Computed values

Calculations on CuCd2AlTe4 (I-42m) with PBEsol yield an enthalpy of formation of -0.32 eV per atom. Calculations on BeAg2GeS4 (I-42m) with PBEsol yield an enthalpy of formation of -0.41 eV per atom. With r2SCAN+rVV10, we obtain for K2CuTiO4 (P-4n2) an enthalpy of formation of -2.11 eV per atom. With HSE06+D3, we obtain for AgI (Pnma) an enthalpy of formation of -0.28 eV per atom. In experiments on AgI (P63mc), the formation enthalpy is -62 kJ/mol (at 298 K, from a thermochemical table). Calculations on Ta2VO6 (P42/mnm) with r2SCAN yield an enthalpy of formation of -2.97 eV per atom. With r2SCAN+rVV10, we obtain for Cs2Hg3S4 (Ibam) an enthalpy of formation of -0.75 eV per atom. Calculations on Ba4Ag2Mn2O2(AsO3)(AsO4)3 (P1) with r2SCAN+U yield an enthalpy of formation of -2.10 eV per atom. With WC, we obtain for Mg2Ir2Al (Immm) (remark: doubtful: it includes the strain energy of another functional's geometry) an enthalpy of formation of -0.47 eV per atom. With r2SCAN, we obtain for Sr2ZnUS5 (Cmc21) an enthalpy of formation of -1.91 eV per atom. Calculations on CdSbS2Br (C2/m) with r2SCAN yield an enthalpy of formation of -0.64 eV per atom. With r2SCAN+rVV10, we obtain for Ta9IrSb2 (I4/mmm) an enthalpy of formation of -0.04 eV per atom. With PBEsol, we obtain for ZnGa2Al3 (P-3m1) an enthalpy of formation of 0.02 eV per atom. With r2SCAN, we obtain for ZnIn2Ga2 (R-3m) an enthalpy of formation of 0.13 eV per atom. With r2SCAN, we obtain for ScTaRu (I4/mmm) an enthalpy of formation of -0.40 eV per atom. With r2SCAN, we obtain for zirconium tungstate (ZrW2O8) (C2/m) an enthalpy of formation of -2.66 eV per atom. With r2SCAN+D3(BJ), we obtain for ordered GaAs0.75P0.25 (P-43m) an enthalpy of formation of -0.45 eV per atom. Calculations on NbVCo (Amm2) with r2SCAN yield an enthalpy of formation of -0.11 eV per atom. With r2SCAN+U, we obtain for PbCd2NpO6 (R3) an enthalpy of formation of -1.95 eV per atom. Calculations on ZrNiZnSi2 (I-4m2) with r2SCAN+rVV10 yield an enthalpy of formation of -0.58 eV per atom. With r2SCAN, we obtain for ordered Sc0.5Al0.5N (Pmc21) (remark: doubtful: it relaxed to a cell whose proportions differ from the given one's by over 8%) an enthalpy of formation of -1.75 eV per atom. With PBE+D3, we obtain for chalcopyrite cadmium silicon diarsenide an enthalpy of formation of -0.08 eV per atom. Experimentally, CdSiAs2 (I-42d) has a formation enthalpy of -74.5 kJ/mol. Calculations on Ce5Sn3 (P63/mcm) with r2SCAN yield an enthalpy of formation of -0.72 eV per atom. Calculations on ZrTiPdIn (P4mm) with LDA (remark: doubtful: it includes the strain energy of another functional's geometry) yield an enthalpy of formation of -0.46 eV per atom. With r2SCAN, we obtain for BaCa2PtO5 (Immm) an enthalpy of formation of -2.36 eV per atom.